First-principles data

r²SCAN+rVV10 run on CsNO3 (space group R3m) finished: V/N = 17.8 A^3/atom; vs lab value: CsNO3 (P31): volume 18.00 Å³/atom (diffraction)
DD-RSH-CAM run on ScAgSe2 (space group R3m) finished: calculated largest gap near EF = 2.059 eV, calculated E_gap (HOMO-LUMO) = 2.059 eV
DFT (r2SCAN) run on Na4SeS (space group P4/mmm) finished: EFG Vzz (Na) = 0.085 ×10²¹ V/m², EFG asymmetry (Na) = 1, absolute value of the nuclear quadrupole coupling constant of sodium = 0.213 MHz, highest ν_NQR(Na) = 0.123 MHz, EFG Vzz (Se) = 1.57 ×10²¹ V/m², EFG asymmetry (Se) = 0.00
DFT (r2SCAN) run on Ce(CO3)2 (space group I-42d) finished: B0 = 106 GPa
r²SCAN shifted to the HSE06 gap + spin-orbit coupling run on Tl2HgGeTe4 (space group I-42m) finished: calculated absorption onset relative to the band gap = 0.40 eV, direct optical absorption onset E_onset at 10 μm⁻¹ = 1.29 eV, absorption coefficient at 589 nm from direct transitions = 25 per μm, limiting efficiency of a 0.5-micrometre-thick solar cell based on the direct absorption spectrum = 5.7 %
r²SCAN+rVV10 run on MgI2(0001)/Bi2Se3(0001) interface finished: work of separation = 0.235 J/m2, minimum distance across the interface d_min = 4.00 Å, interface dipole = -0.156 eV
DFT (PBEsol) run on BaCaMg (space group I4mm), (110) plane strained biaxially by +1% finished: V/N = 40.3 A^3/atom
DFT (r2SCAN) run on CuNiCo4 (space group F-43m) (remark: without LO-TO splitting) finished: highest optical phonon frequency at Γ = 445 1/cm
TM run on MnRhTe (space group F-43m) finished: V/N = 18.6 A^3/atom
DFT (PBEsol) run on Rh2O3(II)-type In2O3, +0.75% [010] uniaxial strain finished: frequency of the lowest Γ-point optical mode (negative values denote imaginary frequencies) = 92.65 1/cm
HISS run on YSc3 (space group P6_3/mmc) finished: calculated band gap Eg = 0.00 eV
r²SCAN+rVV10 run on AgAlTeSe (space group I2_12_12_1) finished: ω_max = 371 1/cm, frequency of the highest longitudinal optical (LO) mode at the Γ point = 368 1/cm, average phonon frequency ⟨ω⟩ = 157 1/cm, first-moment Debye temperature = 301 K, width of the largest phonon bandgap = 118 1/cm, vibrational energy at 0 K = 29.2 meV/atom
DFT (r2SCAN) run on PrCo2B2C (space group I4/mmm) finished: free-carrier plasma frequency = 3.22 eV, RMS Fermi velocity = 3.66 ×10⁵ m/s, ρ·λ = 18.5 ×10⁻¹⁶ Ω m², plasma frequency along the direction where it is lowest = 2.16 eV, ħω_p (max) = 3.64 eV, resistivity–mean free path product along the best axis = 14.2 ×10⁻¹⁶ Ω m²
DFT (r2SCAN) run on CaBi2O(PO4)2 (space group Pnma) finished: mean atoms-in-molecules (AIM) charge on Ca = 1.69 e, mean atoms-in-molecules (AIM) charge on Bi = 2.05 e, mean atoms-in-molecules (AIM) charge on P = 3.86 e, mean atoms-in-molecules (AIM) charge on O = -1.50 e
r²SCAN+rVV10 run on Rb3PaPu2S6 (space group C2/m) finished: Pu 5f orbital occupancy per atom = 5.5, occupied Pu 5f band centre relative to EF = -0.92 eV, S 3p orbital occupancy per atom = 4.7, occupied S 3p band centre relative to EF = -3.92 eV
DFT (r2SCAN) run on Rh2NiAl (space group P4/mmm) finished: mean density of states in a window of roughly ±0.4 eV centred on EF = 0.894 states/eV per atom